DFT results

At the vdW-DF3-opt2 level, hexagonal lanthanum(III) bromide shows an a of 7.912 Å and a c lattice constant of 4.498 Å. When it is measured, a = 7.971, c = 4.522 Å.

According to r2SCAN shifted to the HSE06 gap, BaRh2(P2O7)2 (P-1) has a zero-frequency electronic refractive index of 1.79, a high-frequency relative permittivity of 3.21, a 589 nm refractive index of 1.83, a Δn (long-wavelength limit) of 0.073, a birefringence at 589 nm of 0.087 and a V-number of 28.

According to r2SCAN+rVV10, Hg<sub>3</sub>Zn<sub>4</sub>Se<sub>7</sub> (R3) has an electron effective mass m* of 0.06 m0.

At the r2SCAN level, MgMnS<sub>2</sub> (R3m) shows a bulk-to-shear modulus ratio of 3.08, a P-wave velocity V<sub>P</sub> of 5.67 km/s, a S-wave velocity V<sub>S</sub> of 2.70 km/s, a Debye velocity of 3.04 km/s, a Θ<sub>D</sub> of 322 K and a minimum lattice thermal conductivity of 0.78 W/mK.

At the r2SCAN level, YAu4Al8Si (I4/mmm) shows a R at λ = 450 nm of 46 %, a R at λ = 550 nm of 43 %, a R at λ = 633 nm of 47 % and a R at λ = 650 nm of 48 %.

According to r2SCAN+rVV10, amorphous zirconium lanthanum oxide (La/(Zr+La) = 0.38) (remark: a learned potential made the glass) has a gravimetric density of 5.711 g/cm3, a tensile modulus of 110.378 GPa, a mean cation coordination number of 6.527, a mean bond distance of 2.276 Å and a formation energy per atom (E<sub>form</sub>) of -3.708 eV per atom.

According to r2SCAN, Al<sub>2</sub>SnO<sub>4</sub> (Ama2) (at a temperature of 600 K) has a cutoff frequency for 50% of the phonon heat transport in 100 nm grains of 79 1/cm and a cutoff frequency for 90% of the phonon heat transport in 100 nm grains of 464 1/cm.

According to r2SCAN, Li<sub>4</sub>Ca<sub>2</sub>ThAs<sub>4</sub> (Immm) has an electron effective mass m* of 0.30 m0.

At the r2SCAN+U level, YFePoO<sub>6</sub> (P-31c) shows a calculated minimum direct band gap of 1.90 eV and a calculated E<sub>g</sub>^SOC of 1.82 eV.

At the HSE06 level, the Nb<sub>Ti</sub> defect in monoclinic barium orthotitanate shows an E<sub>ZPL</sub> (hole capture, initial charge 0) of 4.61 eV, a d<sub>FC</sub> (hole capture, initial charge state 0) of 1.54 eV, a ⟨ħω⟩ (h⁺ capture, initial q = 0) of 54 meV, a lower bound on the Huang–Rhys factor S for hole capture in charge state 0 of 28.6, a classical barrier for nonradiative hole capture in charge state 0 of 1.52 eV and a peak emission energy E<sub>em</sub> for hole capture at charge 0 (if radiative) of 3.06 eV.

According to HSE06, Mg<sub>4</sub>Mo<sub>2</sub>O<sub>9</sub> (C2/c) has a calculated VBM–CBM gap of 1.84 eV.

At the r2SCAN level, Fe2Ni2Cu (C2/m) shows a bare intraband plasma frequency ħω_p of 6.50 eV, an unscreened plasma energy (minimum over polarisation directions) of 6.43 eV, a lowest plasmon frequency of 11.78 eV, a plasmonic quality factor −ε<sub>1</sub>/ε<sub>2</sub> at 633 nm of 0.25, an absorptance averaged over the solar spectrum in the opaque limit of 33 % and a visible light transmittance of a 10 nm film of 20 %.

According to PBEsol, Y<sub>2</sub>TeSe (R3m) (uniaxial [11-20] strain of +1.5%) has a V/N of 25.6 Å^3/atom.

At the r2SCAN level, CsCl-type TiOs shows a colour parameter L* of 83, an a* of -4, a colour coordinate b* of 1 and a CIE 1976 a,b chroma of 4.

At the vdW-DF2 level, SmBiW2O9 (Pnma) (remark: 4f levels left out) shows a calculated minimum direct band gap of 2.97 eV.

At the r2SCAN+rVV10 level, La<sub>2</sub>ZnSb<sub>4</sub> (P-4m2) shows a G-modulus of 30 GPa and a tensile modulus of 77 GPa.

At the r2SCAN+U level, Mn<sub>5</sub>CrO<sub>8</sub> (C2/m) shows a mean vibrational wavenumber of the Mn sublattice of 247 1/cm, a mean vibrational wavenumber of the Cr sublattice of 308 1/cm and a mean vibrational wavenumber of the O sublattice of 439 1/cm.

At the r2SCAN level, γ-sodium metaaluminate shows a formation energy per atom of -2.81 eV per atom. In the lab, NaAlO2 (Pna21) shows a formation enthalpy of -1135.1 kJ/mol (298 K).

According to PBEsol, Sc<sub>3</sub>Sb<sub>2</sub> (R-3m) has a min. optical phonon freq. at Γ (imag. as negative) of 50.76 1/cm.

At the r2SCAN level, BaB2HfO6 (R-3) (remark: doubtful) shows a hole effective mass (harmonic mean over directions) of 3.359 m0.

According to r2SCAN + SOC, niobium dioxide (P2<sub>1</sub>/c) (remark: The undoped crystal's own electrons and holes change the coefficient by 10 μV/K or more up to 10¹⁹ per cm³ at 600 K and up to 10²⁰ at 900 K, and the second set's often at heavier doping and lower temperature too. Those values, of which some even have their sign reversed, hang on the gap, and on giving electrons and holes the same relaxation time. r2SCAN usually makes a gap too narrow. HSE06 gives these bands a gap of 1.16 eV) has a largest principal value of the undoped σ/τ tensor at 300 K of 0.0017 ×10¹⁸ per Ω m s, a largest principal value of the undoped σ/τ tensor at 600 K of 0.26 ×10¹⁸ per Ω m s, a largest principal value of the undoped σ/τ tensor at 900 K of 1.9 ×10¹⁸ per Ω m s, a σ<sub>2</sub>/τ (undoped, 300 K) of 0.0013 ×10¹⁸ per Ω m s, a σ<sub>2</sub>/τ (undoped, 600 K) of 0.21 ×10¹⁸ per Ω m s and a σ<sub>2</sub>/τ (undoped, 900 K) of 1.5 ×10¹⁸ per Ω m s.

According to r2SCAN+rVV10, Y<sub>4</sub>AlTeSe<sub>2</sub> (P2/m) has a V/N of 26.0 Å^3/atom.

According to r2SCAN, ordered CdS₀.₂Se₀.₂Te₀.₆ (No. 160) (ordered R3m structure with 7% unlike-atom pairs) has a V/N of 31.9 Å^3/atom.

At the r2SCAN+rVV10 level, Hf<sub>4</sub>Te<sub>5</sub>S (C2/m) shows a N(E<sub>F</sub>) including spin-orbit coupling of 0.29 per eV per atom.

At the PBEsol level, Ga6P2AsSb3 (P3m1) (+3.6% uniaxial strain along [0001]) shows a V/N of 25.2 Å^3/atom.

At the r2SCAN level, TlNpMoO6 (P-31c) shows an effective mass of electrons in the (001) plane of 2.6 m0 and a conduction-band effective mass along c of 16 m0.

According to rev-vdW-DF2, GeSbS (C2/m) has a formation energy per atom of -0.11 eV per atom.

According to r2SCAN, CsSm<sub>2</sub>CuSe<sub>4</sub> (Cmcm) has an orientationally averaged clamped-ion permittivity of 6.70, an average static dielectric constant of 14.5, a mean polar optical phonon energy of 23 meV and a mean energy of the phonon modes ⟨E<sub>ph</sub>⟩ of 15 meV.

At the RPBE level, Gd<sub>2</sub>Zn<sub>17</sub>(0001) (R-3m) (remark: relaxed again to a volume 8% larger than its try's) shows a DFT-RPBE OH adsorption energy of -0.90 eV, a ΔE_Cl (RPBE) of -1.53 eV and an E<sub>ads</sub>(Cl) − E<sub>ads</sub>(OH) (RPBE) of -0.633 eV.

According to HSE06 with spin-orbit coupling where it matters, at 300 K, Lu4C3 (I-43d) (carriers: electrons) has a conduction-band DOS effective mass from HSE06 of 0.69 m0.

At the r2SCAN+rVV10 level, Rb<sub>2</sub>CaThTe<sub>4</sub> (P2/m) shows a formation energy per atom of -1.58 eV per atom.

At the r2SCAN level, CaAg<sub>2</sub>Si<sub>2</sub> (Pmma) shows a r2SCAN resistivity of a square wire of width 8 nm at 300 K, including any spin-orbit correction of 25.8 μΩ cm, a Drude relaxation time at 300 K (r2SCAN, with any spin-orbit correction) of 11.1 fs, a r2SCAN Ziman electron-phonon resistivity at 77 K, SOC-corrected where applicable of 2.92 μΩ cm, a r2SCAN plasma energy including any spin-orbit correction of 4.69 eV, a phonon-limited TCR at 300 K (r2SCAN, including any SOC correction) of 0.375 % per K and a ratio of worst-direction to best-direction resistivity in r2SCAN, after any SOC correction of 1.65.